Calculations on KBa4Sb3O in I4/mcm with HSE06 yield a calculated least direct gap of 1.70 eV.
With PBEsol, we obtain for B2 ZrRu (at 2 GPa) a lattice constant a of 3.221 Å, a density of 9.554 g/cm³, a mean distance to the nearest neighbour of 2.790 Å, a shortest distance from Zr to its first shell of neighbours of 2.790 Å, a longest distance from Zr to its first shell of neighbours of 2.790 Å and a change in volume of -0.981 %. Measurements on ZrRu (Pm-3m) at ambient pressure find a = 3.253 Å (diffraction).
With PET-MAD, we obtain for Ca4Pd7Ge6 in Im-3m (temperature: 1200) a mean linear thermal expansion from 300 K to 1200 K in dynamics under a universal potential of 25.9 10⁻⁶/K and a largest less least expansion among the cell's axes, from 300 K to 1200 K, in dynamics under a universal potential of 0.0 10⁻⁶/K.
Calculations on KIO3 in P-421c with HSE06 yield a calculated least direct gap of 4.12 eV. Experimentally, KIO3 (P1) has an optical gap of 4.02 eV (single crystal, 298 K, optical absorption edge).
Calculations on Al3N2P in P3m1 with PBEsol yield a lowest optical phonon at the zone centre (negative if imaginary) of 114.1 cm⁻¹, a resistivity from phonons at 300 K (in the basal plane) of 38.16 μΩ cm, a resistivity from phonons at 300 K (along c) of 55.62 μΩ cm, an electron-phonon coupling constant λ of 0.346 and an electrons' mean free path at 300 K of 9.176 nm.
Calculations on 3R-InCuO2 with PET-OMAD-S (machine-learned potential) (remark: without LO-TO splitting) yield a top optical phonon of 651 cm-1. Experimentally, InCuO2 (R-3m) has a highest zone-centre phonon of 678 cm⁻¹ (3-layer polytype, powder, Raman).
Calculations on O3-type NaCoO2 (-0.5% biaxial strain in the (0001) plane) with PBEsol yield a mean electron mass of 1.07 m_e.
With r2SCAN, we obtain for cubic perovskite RbPaO3 an energy of formation of -3.36 eV/atom.
Calculations on NaAlSi in P4/nmm (+2% biaxial strain in the (001) plane, other dimensions held) with PBE yield a density of states within about 0.2 eV of the Fermi level of 0.137 states/eV per atom.
With SevenNet-0 (machine-learned potential), we obtain for CuNi2Si in Fm-3m a lowest optical phonon at the zone centre (negative if imaginary) of 157.3 cm⁻¹.
Calculations on Li2EuBe2Ge2 in R-3m with r2SCAN+rVV10 yield a bulk modulus of 57 GPa.
With PBEsol, we obtain for antifluorite Li2O a shear modulus (Hill average) of 72.55 GPa, a Young's modulus (Hill average) of 169.2 GPa, an elastic constant C11 of 209.8 GPa, an elastic constant C12 of 21.64 GPa and an elastic constant C44 of 60.92 GPa. Experimentally, it has a Young's modulus of 140 GPa (ceramic), a C11 of 216 GPa, a C12 of 21.5 GPa (300 K, inelastic neutron scattering) and a C44 of 59 GPa (300 K, inelastic neutron scattering).